Simulation summary

crystal  symmetry  functional  remark  result  measured
MgAg₈Sn₂  C2/m  r2SCAN  -  energy above hull 41 meV/atom; cohesive energy 2.84 eV/atom; states at Fermi level 0.26 per eV per atom; unenhanced Sommerfeld coefficient 6.8 mJ/(mol K²); density 9.12 g/cm³; formation energy with spin-orbit coupling -0.006 eV/atom  -
HfZrAsP  P63mc  r2SCAN  -  energy above hull 0.0 meV/atom; cohesive energy 6.01 eV/atom; states at Fermi level 0.25 per eV per atom; unenhanced Sommerfeld coefficient 2.36 mJ/(mol K²); density 8.17 g/cm³; formation energy with spin-orbit coupling -1.429 eV/atom  -
Y₂CoS  Cmcm  r2SCAN  -  energy above hull 0.0 meV/atom; cohesive energy 5.18 eV/atom; states at Fermi level 0.30 per eV per atom; unenhanced Sommerfeld coefficient 2.88 mJ/(mol K²); density 5.22 g/cm³  -
UNi₂Sn  Fm-3m  r2SCAN  -  energy above hull 49 meV/atom; cohesive energy 4.77 eV/atom; states at Fermi level 1.26 per eV per atom; unenhanced Sommerfeld coefficient 11.84 mJ/(mol K²); density 11.54 g/cm³; formation energy with spin-orbit coupling -0.281 eV/atom  -
Bi₂MgSnO₆  R3  r2SCAN  -  vibrational entropy (50 K) 24 J/(mol K); vibrational entropy (100 K) 68 J/(mol K); vibrational entropy (200 K) 157 J/(mol K); vibrational entropy (298 K) 231 J/(mol K); vibrational entropy (600 K) 385 J/(mol K); vibrational entropy (1000 K) 508 J/(mol K)  -
SmIrGe2  Immm  r2SCAN  4f levels left out  energy above hull 0.0 meV/atom; states at Fermi level 0.31 per eV per atom; unenhanced Sommerfeld coefficient 2.92 mJ/(mol K²); density 10.42 g/cm³; formation energy with spin-orbit coupling -0.883 eV/atom  -
NiPd₂Te₂  Ibam  r²SCAN, harmonic, at constant volume  -  harmonic heat capacity at 298 K by r2SCAN 120.5 J/(mol K)  -
La2Au3Ga  Imm2  r2SCAN  -  energy above hull 66 meV/atom; cohesive energy 4.32 eV/atom; states at Fermi level 0.71 per eV per atom; unenhanced Sommerfeld coefficient 10.02 mJ/(mol K²); density 10.44 g/cm³; formation energy with spin-orbit coupling -0.853 eV/atom  -
TaMo  Fd-3m  PBEsol  -  lowest optical phonon at the zone centre (negative if imaginary) 179.9 cm⁻¹; mean linear thermal expansion coefficient at 300 K 5.647 10⁻⁶/K; mean Grüneisen parameter at 300 K 1.702; heat capacity at constant pressure at 300 K 48.48 J/(mol K); entropy at 298.15 K 64.80 J/(mol K)  -
HfNbGe  Pnma  r2SCAN  -  energy above hull 0.0 meV/atom; cohesive energy 6.25 eV/atom; states at Fermi level 0.46 per eV per atom; unenhanced Sommerfeld coefficient 3.27 mJ/(mol K²); density 10.46 g/cm³; formation energy with spin-orbit coupling -0.696 eV/atom  -
HfZr₂TiO₈  Cmm2  PET-OMAD-S (machine-learned potential)  -  lowest optical phonon at the zone centre (negative if imaginary) 61.73 cm⁻¹; mean linear thermal expansion coefficient at 300 K 4.426 10⁻⁶/K; mean Grüneisen parameter at 300 K 1.011; heat capacity at constant pressure at 300 K 234.4 J/(mol K); entropy at 298.15 K 235.2 J/(mol K)  -
NbV₄Fe₅  P4/mmm  PBEsol+DMFT  -  electronic heat capacity coefficient γ 56.07 mJ/(mol K²)  -
Mg₂RuGa₃  R-3m  PBEsol+DMFT  -  electronic heat capacity coefficient γ 5.262 mJ/(mol K²)  -
La₃Zn₂Ga₃  Cmcm  r2SCAN  -  energy above hull 17 meV/atom; cohesive energy 3.53 eV/atom; states at Fermi level 0.26 per eV per atom; unenhanced Sommerfeld coefficient 4.88 mJ/(mol K²); density 6.59 g/cm³  -
GaAl₇N₈  Cm  r2SCAN  -  volume at 300 K 10.62 Å³/atom; density at 300 K 3.62 g/cm³; static bulk modulus 209 GPa; bulk modulus at 0 K 204 GPa; bulk modulus at 300 K 203 GPa; heat capacity at constant pressure at 300 K 246 J/(mol K)  -
CaNi₂SiAs  I4mm  r2SCAN  -  energy above hull 118 meV/atom; cohesive energy 4.50 eV/atom; states at Fermi level 0.61 per eV per atom; unenhanced Sommerfeld coefficient 7.20 mJ/(mol K²); density 5.55 g/cm³  -
NaSr₂OsO₆  P-1  r2SCAN  -  energy above hull 9 meV/atom; cohesive energy 5.15 eV/atom; states at Fermi level 0.37 per eV per atom; unenhanced Sommerfeld coefficient 8.8 mJ/(mol K²); density 6.06 g/cm³; formation energy with spin-orbit coupling -2.174 eV/atom  -
MgZr₅  Cmmm  r2SCAN  -  energy above hull 60 meV/atom; cohesive energy 4.97 eV/atom; states at Fermi level 1.04 per eV per atom; unenhanced Sommerfeld coefficient 14.76 mJ/(mol K²); density 5.81 g/cm³  -
Sr2CuAtO6  C2/m  r2SCAN  -  energy above hull 11 meV/atom; states at Fermi level 0.14 per eV per atom; unenhanced Sommerfeld coefficient 3.3 mJ/(mol K²); density 6.76 g/cm³; formation energy with spin-orbit coupling -1.567 eV/atom  -
AuAl2 with Pt on 1 of 7 Au sites and Pb on 3 of 14 Al sites  -  r2SCAN  it fails the test of stability  volume change on forming from the elements 7.89 %; heat of formation -0.353 eV/atom; energy above competing phases 0.11 eV/atom  -
Sc₂TiPtN  P4/mmm  r2SCAN  -  energy above hull 105 meV/atom; cohesive energy 6.01 eV/atom; states at Fermi level 0.52 per eV per atom; unenhanced Sommerfeld coefficient 6.15 mJ/(mol K²); density 7.45 g/cm³; formation energy with spin-orbit coupling -1.364 eV/atom  -
Ti4In3  P6/mmm  PBEsol+DMFT  -  electronic heat capacity coefficient γ 10.717 mJ/(mol K²)  -
Sr2CrVO6  Fm-3m  r²SCAN+U  -  isochoric heat capacity (50 K) 28 J/(mol K); isochoric heat capacity (100 K) 81 J/(mol K); isochoric heat capacity (200 K) 157 J/(mol K); isochoric heat capacity (298 K) 196 J/(mol K); isochoric heat capacity (600 K) 233 J/(mol K); isochoric heat capacity (1000 K) 243 J/(mol K)  -
PtGa  P213  r2SCAN  -  energy above hull 32 meV/atom; cohesive energy 4.94 eV/atom; states at Fermi level 0.21 per eV per atom; unenhanced Sommerfeld coefficient 1.00 mJ/(mol K²); density 14.78 g/cm³; formation energy with spin-orbit coupling -0.640 eV/atom  formation enthalpy -115 kJ/mol (by direct synthesis calorimetry)